| Compound | Space group | System | Method | Remark | Result | measured |
|---|---|---|---|---|---|---|
| AlCu2Pd | P4/mmm, #123 | - | DFT-r2SCAN | - | density ρ 8.380 g cm⁻³; average nearest-neighbour interatomic distance 2.594 Å; cell length a 3.668 Å; c-axis length 3.837 Å; average distance from the Al site to its 12 nearest neighbors 2.634 Å | - |
| Sc4N3 | Pm-3m, #221 | - | DFT-r2SCAN | - | D(E) averaged from about 0.2 eV below to about 0.2 eV above E_F 0.495 states/eV per atom | - |
| gamma-NiZrH3 | - | - | DFT-r2SCAN | - | real permittivity ε′ at 633 nm 3.9; ε_2 at 633 nm 13 | - |
| MoLuO4Br | P-1, #2 | +1.6% uniaxial strain along [001] | DFT-HSE06 | - | cell length a 5.953 Å; b-axis length 6.549 Å; c-axis length 7.054 Å; density ρ 5.616 g cm⁻³; average nearest-neighbour interatomic distance 1.979 Å; shortest center-to-vertex distance in the O coordination polyhedron 1.738 Å | - |
| BeAg2GeTe4 | I-4, #82 | - | DFT-r2SCAN | - | bulk modulus 48 GPa | - |
| Bi2NiF8 | - | sheet | DFT-HSE06 | - | CBM depth below vacuum 3.94 eV | - |
| Fm-3m Au(110) on Im-3 IrAs3(110), fit 3 | - | - | r2SCAN+rVV10 with HSE06 band edges | this method failed a lab check: a barrier's change between two metals on one substrate | φ_Bn 1.03 eV; φ_Bp -0.297 eV | - |
| C6H2PO2F5 | P2_1, #4 | missing F atom (V_{F}), site 2a at 0.21 0.46 0.24 | r2SCAN+rVV10 with HSE06 band edges | - | zero-phonon line (ZPL) for hole capture at q = -1 3.08 eV; reorganization energy for hole capture by the q = -1 defect 0.71 eV; mean phonon energy ħω for hole capture at q = -1 121 meV; classical barrier for nonradiative hole capture in charge state -1 1.97 eV; luminescence peak if a centre of charge -1 captures a hole radiatively 2.37 eV; 300 K emission peak width (FWHM) for capture of a VBM hole by the -1 charge state 0.70 eV | - |
| β′-MoO3 | P2_1/c, #14 | - | DD-r2SCANH | - | theoretical E_g (direct) 2.907 eV | MoO3 (orthorhombic alpha-MoO3, Pnma): smallest direct gap 3.2 eV (nanostructure, diffuse reflectance spectroscopy) |
| Al2Co | Fm-3m, #225 | - | HISS | - | bulk modulus 134 GPa | - |
| BaP4Te2 | Pnma, #62 | C atom occupying a P lattice site (C_{P}), site 8d at 0.07 0.01 0.46 | r2SCAN+rVV10 with HSE06 band edges | - | E_ZPL (electron capture, initial charge 0) 1.16 eV; structural relaxation energy after a defect of charge 0 captures an electron 0.31 eV; mean energy of the phonons coupled to electron capture by a center of charge 0 36 meV; lower limit on the Huang–Rhys factor for electron capture by a center of charge 0 8.7; classical barrier for electron capture by multiphonon emission at a center of charge 0 0.58 eV; luminescence peak if a centre of charge 0 captures an electron radiatively 0.85 eV | - |
| Ga3NiY3Ge2 | P-62m, #189 | - | DFT-r2SCAN | - | ε″ (interband, 0.5 eV) 28; ε″ (interband, 0.75 eV) 17; ε″ (interband, 1 eV) 17; ε″ (interband, 1.25 eV) 23; ε″ (interband, 1.5 eV) 26; ε″ (interband, 2 eV) 19 | - |
| AgLuOTe | P4/nmm, #129 | - | DFT-r2SCAN | - | ⟨q_Bader⟩(Ag) 0.17 e; ⟨q_Bader⟩(Lu) 2.11 e; ⟨q_Bader⟩(O) -1.43 e; ⟨q_Bader⟩(Te) -0.85 e | - |
| In17Ca2 | R-3m, #166 | - | DFT-r2SCAN | - | ħω_p (intraband, unscreened) 4.62 eV; minimum unscreened plasma energy over polarizations 4.51 eV; lowest plasmon frequency 11.15 eV; plasmonic FOM (−Re ε/Im ε) at 633 nm 1.4; solar absorptance of an opaque sample 18 %; visible light transmittance of a 10 nm film 17 % | - |
| HgCu4 | I4/m | -1% uniaxial strain along [110] | SG4 | - | mean atomic volume 13.1 Å3/atom | - |
| NbN (10-10) [P-6m2]/Li2S (111) [Fm-3m] interface | - | - | r2SCAN+rVV10 with HSE06 band edges | this method failed a lab check: a barrier's change between two metals on one substrate | φ_Bn 3.84 eV; φ_Bp 0.486 eV | - |
| CdCu2GeTe2Se2 | C2, #5 | vanadium atom occupying a Cu lattice site | r2SCAN+rVV10 with HSE06 band edges | further charges may be stable | E_ZPL (electron capture, initial charge +2) 0.58 eV; structural relaxation energy after a defect of charge +2 captures an electron 0.18 eV; mean energy of the phonons coupled to electron capture by a center of charge +2 15 meV; lower limit on the Huang–Rhys factor for electron capture by a center of charge +2 12.0; classical barrier for electron capture by multiphonon emission at a center of charge +2 0.22 eV; luminescence peak if a centre of charge +2 captures an electron radiatively 0.40 eV | - |
| InCu2SeS2 | Cc, #9 | - | DFT-r2SCAN | - | C11 114 GPa; C12 56.6 GPa; C13 52.6 GPa; C22 114 GPa; C23 50.6 GPa; C33 119 GPa | - |
| CaH2Br2 | P-1 | - | DFT-r2SCAN | - | hole effective mass along a direction 13° from [110] 0.97 m_e; hole effective mass along a direction 19° from [1−10] 4.2 m_e; m_h* (14° from c*) 20 m_e | - |
| BaAuGa2Al | I-4m2 | - | optPBE-vdW | - | formation energy per atom -0.51 eV atom⁻¹ | - |
| Ca on a GaN (000-1) substrate | - | - | DFT-r2SCAN | - | interface energy per unit area -0.44 J/m2 | - |
| MoCa3N3 | Cmcm, #63 | - | DFT-r2SCAN | without LO-TO splitting | top zone-centre optical mode 779 cm-1 | - |
| Rb3ClBr2 | P-3m1, #164 | - | PBEsol+SOC | - | lowest optical-branch frequency at the BZ center (negative for an imaginary mode) 47.14 cm-1 | - |
| Sn2Hf2Sr6Ba2O14SeS | C2, #5 | - | DFT-r2SCAN | - | formation energy per atom -2.94 eV atom⁻¹ | - |
| Os2MgO6 | Pnn2, #34 | - | DFT-HSE06 | - | density ρ 8.11 g cm⁻³ | - |
| Fr2ZrW3O12 | C2 | O vacancy, site 4c at 0.13 0.69 0.69 | r2SCAN with HSE06 band edges | further charges may be stable | zero-phonon line (ZPL) for hole capture at q = +1 3.51 eV; reorganization energy for hole capture by the q = +1 defect 0.94 eV; mean phonon energy ħω for hole capture at q = +1 81 meV; HR factor S, lower limit (h⁺ capture, charge state +1) 11.6; classical barrier for nonradiative hole capture in charge state +1 1.75 eV; luminescence peak if a centre of charge +1 captures a hole radiatively 2.57 eV | - |
| NaCaBe2B2O6F | Cc, #9 | - | DFT-r2SCAN | - | C11 207 GPa; C12 38.3 GPa; C13 28.8 GPa; C22 215 GPa; C23 29.4 GPa; C33 130 GPa | - |
| Be2ZnTe3 | P6_3mc, #186 | - | DFT-r2SCAN | - | shear modulus of elasticity 35 GPa; Young's modulus (Y) 86 GPa | - |
| interface between largely disordered Pb and HfO2, with 7 O/nm² at the interface | - | - | r2SCAN with HSE06 band edges | a learned potential made the glass; doubtful | φ_Bp 3.14 eV | - |
| IrBaF6 | R-3, #148 | - | DFT-r2SCAN | - | CBM effective mass 29.00 m_e | - |
| SnNb14Sb | Cmmm, #65 | - | DFT-r2SCAN | - | width of the hyperbolic region 0.00 eV; interband ε_2 averaged over 800–2500 nm 53 | - |
| Ca3SbP | Pm-3m, #221 | - | DFT-r2SCAN | - | theoretical band gap 1.04 eV | - |